Calculated properties

formula & symmetry & system & method & result & lab value \\
\hline
BaO & P63/mmc & - & r2SCAN & electronic part of the relative permittivity (ε_el) 4.00; ionic contribution to the dielectric constant 33.5; refractive index 2.00; birefringence Δn 0.021; normal-incidence reflectance below the band gap 0.111; high-frequency polarizability α_∞ 5.03 Å³ per formula unit & BaO (Fm-3m): electronic permittivity 3.9 (square of refractive index); BaO (rock-salt, Fm-3m): refractive index 1.98 (at 589 nm) \\
SrZn2As2 & I4/mmm & - & r2SCAN & volume 21.7 Å³ per atom & - \\
SbSeS₅ & P1, #1 & - & G0W0 from r2SCAN (with r2SCAN's spin-orbit coupling added) & smallest direct bandgap in single-shot GW (G₀W₀) with spin–orbit effects 2.70 eV; calculated difference between the direct and fundamental band gaps (G0W0+SOC) 0.01 eV & - \\
Al₃AsSb₂ & I4̄m2, #119 & ε_[001] = -1.5%, uniaxial & PET-OMat-S+D3(BJ) (machine-learned potential) & average κ_L at 300 K 27.99 W/mK; κ_L perpendicular to c at 300 K 31.14 W/mK; average lattice thermal conductivity of the isotopically pure crystal at 300 K 28.41 W/mK & - \\
hexagonal graphite (C) & - & - & rVV10 & volume 8.9 Å³ per atom & volume 8.82 Å³/atom (diffraction) \\
AlAs₀.₄₃₇₅P₀.₅₆₂₅/AlAs₀.₆₈₇₅P₀.₃₁₂₅ heterojunction, strained to GaAs (001) & - & - & HSE06+SOC & conduction-band offset (AlAs₀.₆₈₇₅P₀.₃₁₂₅ minus AlAs₀.₄₃₇₅P₀.₅₆₂₅) 0.116 eV; valence-band offset (AlAs₀.₄₃₇₅P₀.₅₆₂₅ minus AlAs₀.₆₈₇₅P₀.₃₁₂₅) -0.089 eV; calculated bandgap of AlAs₀.₄₃₇₅P₀.₅₆₂₅ 1.902 eV; calculated bandgap of AlAs₀.₆₈₇₅P₀.₃₁₂₅ 1.930 eV & - \\
Ca₄AuZn & P4/mmm, #123 & - & r2SCAN & formation enthalpy -0.38 eV per atom & - \\
CsCaScF₆ & Imma, #74 & - & r2SCAN & density of states effective mass for electrons 5.0 m₀; conduction-band effective DOS at 300 K 2.8e+20 cm⁻³; CB1–CB2 separation 0.00 eV; effective mass (holes) 16 m₀; DOS effective mass m*_DOS (holes) 22 m₀; 300 K effective density of valence-band states N_V 2.6e+21 cm⁻³ & - \\
ordered Sr₀.₂Ca₀.₈Se & C2/m, #12 & 300 K & r2SCAN+rVV10 & κ_ph 8.7 W/mK; lattice thermal conductivity without isotope scattering 9.2 W/mK; κ_lat (grain size 100 nm) 5.5 W/mK; lattice heat diffusivity 5.9 mm²/s; ρc_v 1.48 MJ/(m³ K); mode-heat-capacity-weighted average anharmonic linewidth as a percentage of frequency 0.82 & - \\
Zn₂InSbO₆ & C2/c, #15 & - & r2SCAN & In quadrupolar coupling magnitude 342 MHz; highest-frequency In NQR line 57.0 MHz; V_zz(Sb) -9.65 ×10²¹ V/m²; electric field gradient asymmetry η at the antimony nucleus 0.03; Sb quadrupolar coupling magnitude 127 MHz; highest-frequency Sb NQR line 38.0 MHz & - \\
Rb₂PtSe₂ & Immm, #71 & +1.2% biaxial strain parallel to (100) & SOGGA & lowest zone-center optical phonon frequency (negative if imaginary) 52.09 cm-1 & - \\
Ba₃(CO₃)Cl₄(010) slab & Pnma, #62 & Cl termination above Ba and O & r2SCAN & surface energy σ 0.37 J/m2 & - \\